Computed values

We ran DFT (r2SCAN) on SrRuIrB2 [I-4m2] and found that its energy above hull is 18 meV/atom, its cohesive energy is 6.07 eV/atom, its states at Fermi level is 0.30 per eV per atom, its unenhanced Sommerfeld coefficient is 3.60 mJ/(mol K²), its density is 8.01 g/cm³ and its formation energy with spin-orbit coupling is -0.541 eV/atom.
When ordered Ge0.75Si0.25O2 [C2/m] is calculated with DFT-PBEsol, the lowest optical phonon at the zone centre (negative if imaginary) is 167.8 cm⁻¹, the mean linear thermal expansion coefficient at 300 K is 5.185 10⁻⁶/K, the mean Grüneisen parameter at 300 K is 1.215, the heat capacity at constant pressure at 300 K is 49.95 J/(mol K) and the entropy at 298.15 K is 37.44 J/(mol K).
We ran r2SCAN+rVV10 on a-Al2O3-Ta2O5-HfO2 (molar ratio 39.7:32.8:27.6) (remark: a learned potential made the glass) and found that its vibrational entropy at 300 K is 2.08 k_B per atom and its zero-point energy is 79.1 meV/atom.
When Ti5Sn3N [P6_3/mcm] is calculated with DFT (r2SCAN), the energy above hull is 23 meV/atom, the cohesive energy is 4.96 eV/atom, the states at Fermi level is 0.70 per eV per atom, the unenhanced Sommerfeld coefficient is 14.76 mJ/(mol K²), the density is 6.72 g/cm³ and the formation energy with spin-orbit coupling is -0.739 eV/atom.
We ran r2SCAN+U on CuNiO2 [C2/m] and found that its vibrational entropy (50 K) is 3.2 J/(mol K), its vibrational entropy (100 K) is 16.4 J/(mol K), its vibrational entropy (200 K) is 49.6 J/(mol K), its vibrational entropy (298 K) is 78.4 J/(mol K), its vibrational entropy (600 K) is 140.4 J/(mol K) and its vibrational entropy (1000 K) is 189.6 J/(mol K).
When BiMgO(PO4) [P2_1/c] is calculated with DFT (r2SCAN), the vibrational entropy (50 K) is 12.0 J/(mol K), the vibrational entropy (100 K) is 40.0 J/(mol K), the vibrational entropy (200 K) is 98.4 J/(mol K), the vibrational entropy (298 K) is 148.0 J/(mol K), the vibrational entropy (600 K) is 260.0 J/(mol K) and the vibrational entropy (1000 K) is 354.4 J/(mol K).
We ran r2SCAN+U on BaNd2NiO5 [Immm] and found that its vibrational entropy (50 K) is 23.4 J/(mol K), its vibrational entropy (100 K) is 72.0 J/(mol K), its vibrational entropy (200 K) is 163.8 J/(mol K), its vibrational entropy (298 K) is 234.9 J/(mol K), its vibrational entropy (600 K) is 378.9 J/(mol K) and its vibrational entropy (1000 K) is 489.6 J/(mol K).
We ran r2SCAN+U on Bi12VO20 [I23] and found that its isochoric heat capacity (50 K) is 224 J/(mol K), its isochoric heat capacity (100 K) is 396 J/(mol K), its isochoric heat capacity (200 K) is 597 J/(mol K), its isochoric heat capacity (298 K) is 693 J/(mol K), its isochoric heat capacity (600 K) is 785 J/(mol K) and its isochoric heat capacity (1000 K) is 808 J/(mol K).
We ran r2SCAN, harmonic on BaIn2O4 [Fd-3m] and found that its ratio of the lowest phonon gap's upper edge to its lower (1 if there is no gap) by r2SCAN is 1.05, its zero-point energy by r2SCAN is 51.7 meV per atom and its vibrational entropy at 298 K by r2SCAN is 174.3 J/(mol K).
When SmNi2Sb2 [P4/nmm] is calculated with DFT (r2SCAN) (remark: 4f levels left out), the energy above hull is 26 meV/atom, the states at Fermi level is 0.39 per eV per atom, the unenhanced Sommerfeld coefficient is 4.65 mJ/(mol K²), the density is 8.72 g/cm³ and the formation energy with spin-orbit coupling is -0.657 eV/atom.
When BaVO2H [P4/mmm] is calculated with PBEsol+DMFT, the electronic heat capacity coefficient γ is 31.815 mJ/(mol K²).
In the lab, RuB2 (Pmmn) shows a Sommerfeld coefficient of 1.65 mJ/(mol K²) (from 0.085 to 3 K, from the heat capacity, on a polycrystal) and a density of 7.567 g/cm³ (X-ray). When ReB2-type RuB2 [P63/mmc] is calculated with DFT (r2SCAN), the energy above hull is 16 meV/atom, the cohesive energy is 6.52 eV/atom, the states at Fermi level is 0.35 per eV per atom, the unenhanced Sommerfeld coefficient is 2.43 mJ/(mol K²) and the density is 7.66 g/cm³.
When LaGeF [Cmcm] is calculated with DFT (r2SCAN), the energy above hull is 0.0 meV/atom, the cohesive energy is 5.40 eV/atom, the states at Fermi level is 0.20 per eV per atom, the unenhanced Sommerfeld coefficient is 1.38 mJ/(mol K²) and the density is 6.43 g/cm³.
When TlCuPdF5 [Imma] is calculated with DFT (r2SCAN), the energy above hull is 21 meV/atom, the cohesive energy is 3.52 eV/atom, the states at Fermi level is 0.15 per eV per atom, the unenhanced Sommerfeld coefficient is 2.80 mJ/(mol K²), the density is 6.30 g/cm³ and the formation energy with spin-orbit coupling is -1.691 eV/atom.
We ran DFT (r2SCAN) on W2IrRh [P4/mmm] and found that its entropy at 298.15 K is 138.96 J/(mol K).
When Zr4C2BiSb [P-6m2] is calculated with DFT (r2SCAN), the energy above hull is 26 meV/atom, the cohesive energy is 6.19 eV/atom, the states at Fermi level is 0.47 per eV per atom, the unenhanced Sommerfeld coefficient is 8.96 mJ/(mol K²), the density is 8.11 g/cm³ and the formation energy with spin-orbit coupling is -0.826 eV/atom.